Task: estimate the r²SCAN result for cubic Hf3ZrN in Pm-3m, No. 221.
Answer: bulk elastic modulus 149 GPa

Task: estimate the HSE06 with spin–orbit coupling result for electrons as charge carriers in cubic HfO2 in Fm-3m, No. 225.
Answer: peak τ-scaled power factor σS²/τ at room temperature 12 ×10¹⁰ W/(m K² s), peak τ-scaled power factor σS²/τ at 600 K 41 ×10¹⁰ W/(m K² s) and peak τ-scaled power factor σS²/τ at 900 K 74 ×10¹⁰ W/(m K² s)

Task: estimate the r2SCAN+rVV10 result for Cr2PaSe6 in C2/m.
Answer: zz component of the Cr electric-field-gradient tensor in its principal axis system 1.70 ×10²¹ V/m², ηQ(Cr) 0.11, unsigned quadrupole coupling constant (QCC) of Cr 6.16 MHz and highest Cr NQR frequency 3.09 MHz

Q: What does r²SCAN give for trigonal IrCuSn2 in P-3m1, No. 164?
A: The lightness (L*) is 80, the CIELAB a* is 1, the CIELAB b* is 0.00 and the C*ab is 1.

Q: What does r²SCAN give for orthorhombic Y6Ir5Au in Immm, No. 71?
A: The average volume per atom is 20 Å^3/atom.

Task: estimate the r2SCAN+rVV10 with HSE06 band edges result for tetragonal HfO2(101) deposited on hexagonal WS2(0001).
Answer: VBO (film relative to the substrate) -2.63 eV and CBO (film relative to the substrate) 2.17 eV

Task: estimate the r²SCAN result for tetragonal LaIrIn4Ga in P4/mmm, No. 123.
Answer: (ρλ)_max (worst transport axis) 22.8 ×10⁻¹⁶ Ω m²

Task: estimate the r²SCAN result for monoclinic FeAuSb4 in P2_1/c, No. 14.
Answer: electron occupation of the 5p subshell per antimony atom 3.4 and occupied Sb 5p band centre relative to EF -3.11 eV

Task: estimate the MACE-MPA-0 (machine-learned potential) result for Cu3Au-type MnNi3 (-1.6% (001) biaxial strain).
Answer: lowest zone-centre optic mode frequency (negative when imaginary) 191.2 cm-1

Q: What does r²SCAN give for tetragonal Ca11(CN2)2N6 in P4_2/mnm, No. 136?
A: The bulk elastic modulus is 76 GPa.

Task: estimate the r²SCAN result for Ba2Ti7O16 in R-3.
Answer: Pugh's ratio B/G 3.22, longitudinal wave speed cL 7.45 km/s, transverse elastic wave velocity vt 3.49 km/s, mean acoustic wave velocity 3.93 km/s, TD 524 K and minimum lattice thermal conductivity κ_min 1.6 W/(m·K)

Q: What does r²SCAN give for orthorhombic La2Zn2Al4SiGe in Amm2, No. 38?
A: The electronic DOS in a window of about ±0.4 eV centered on the Fermi energy is 0.431 states/eV per atom, the highest Gamma-point phonon wavenumber of the calculated cell is 321.0 cm-1 and the ΔH_mix relative to LaZnAl2Si (I4mm) and LaZnAl2Ge (I4mm) is -0.367 meV/atom.

Q: What does GGA-PBEsol give for the (151) orthorhombic HfPd2Ag2 surface in Cmmm, No. 65?
A: The surface energy γ is 1.5 J m-2.

Measurements on Na2S5 (Pnma) find a highest zone-centre phonon of 488 cm⁻¹ (powder, Raman).
Q: What does r²SCAN give for monoclinic Na2S5 in C2/m, No. 12 (remark: without LO-TO splitting)?
A: The highest Γ-point phonon frequency is 491 cm-1.

Task: estimate the r2SCAN+rVV10 result for monoclinic Zr2WO7 in C2/m, No. 12.
Answer: mass density 5.53 g/cm^3, formation energy ΔEcp relative to the most competing phases 164 meV/atom and atomisation energy per atom 7.08 eV/atom

Task: estimate the GGA-PBEsol result for the (160) orthorhombic K2Pt8P surface in Amm2, No. 38.
Answer: surface energy γ 1.2 J m-2